Calculated properties

LaAgOTe in P4/nmm by r2SCAN meta-GGA → atomic volume 22.4 A^3/atom
interface of In$_{0.625}$Al$_{0.375}$P with ZnSe (substrate: GaAs(110)) by HSE06+SOC → VBM of In$_{0.625}$Al$_{0.375}$P relative to ZnSe 0.377 eV, computed bandgap of In$_{0.625}$Al$_{0.375}$P 2.078 eV, computed bandgap of ZnSe 2.318 eV
lanthanum rhodium telluride LaRhTe in P6$_3$/mmc by r2SCAN meta-GGA → computed fundamental gap including spin–orbit effects 0.00 eV
yttrium gold oxide YAuO$_2$ in P6$_3$/mmc, (10$\bar{1}$0) facet, film 12.2 angstroms in thickness by HSE06@PBE → computed smallest direct gap 3.423 eV
NdRh6Ge4 in P-6m2, #187 by r2SCAN meta-GGA → unit-cell edge length a 7.164 angstrom, lattice parameter c 3.864 angstrom, crystallographic density D$_x$ 10.18 g/cm3, average nearest-neighbor distance ⟨d$_{NN}$⟩ 2.537 angstrom, d$_{min}$(Ge–first shell) 2.477 angstrom, maximum distance from Ge to its first-shell neighbors 2.550 angstrom [experiment: a = 7.144 Å (single crystal, single-crystal X-ray diffraction)]
iron indium oxide Fe$_2$InO$_4$ in C2/m by r2SCAN meta-GGA → atomic volume 11.8 A^3/atom
AgAlSeS in Cc, Se$_{\mathrm{S}}$, under the most favorable growth conditions for the defect by r2SCAN with HSE06 band edges → formation energy (charge 0, Fermi level at VBM) 0.01 eV
cubic gallium antimonide, +2.4% equibiaxial strain in (111), other strain components zero by DFT-LDA → strain energy 12.73 meV/atom, ⟨σ$_∥$⟩ (tension positive) 2.874 GPa
Sr-Zr-Pt-Zn compound SrZrPt$_2$Zn$_2$ in P$\bar{3}$m1 by r2SCAN meta-GGA → ε$_2$^inter(3 eV) 14, ε$_2$^inter(5 eV) 5.9
Ca-Pd-Sn compound Ca$_7$Pd$_4$Sn$_{13}$ in P4/m by r2SCAN meta-GGA → atomic volume 25.4 A^3/atom
Ba$_4$Os$_6$O$_{18}$Cl in I23 by r2SCAN meta-GGA → atomic volume 14.3 A^3/atom
AgC$_2$N$_3$ (silver dicyanamide) in Pnma, -2% [001] uniaxial strain by r2SCAN meta-GGA → frequency of the lowest Γ-point optical mode (negative values denote imaginary frequencies) -34.66 cm-1, orientationally averaged electronic relative permittivity ε$_r$,∞ 3.443, long-wavelength index of refraction (isotropic average) 1.855
SbSe in Imm2 by HSE06+SOC → Seebeck coefficient S$_c$ of the undoped material at room temperature 89 uV/K, Seebeck coefficient S$_c$ of the undoped material at 600 K 47 uV/K, Seebeck coefficient S$_c$ of the undoped material at 900 K 20 uV/K
ZnNbO3F in C2/m, at 300 K by r2SCAN meta-GGA → a-axis κ$_{ph}$ within one 100 nm crystallite 2.5 W/m-K, κ$_L$ along b in a single 100 nm grain 5.0 W/m-K, c-axis κ$_{ph}$ within one 100 nm crystallite 4.0 W/m-K
LaPS in Pnma by HSE06+SOC → S (undoped, 600 K) -487 uV/K, S (undoped, 900 K) -339 uV/K
Nb2VCN2 in Amm2 by GGA-PBEsol → mean density of states in a window of roughly ±0.4 eV centred on E$_F$ 0.476 states/eV per atom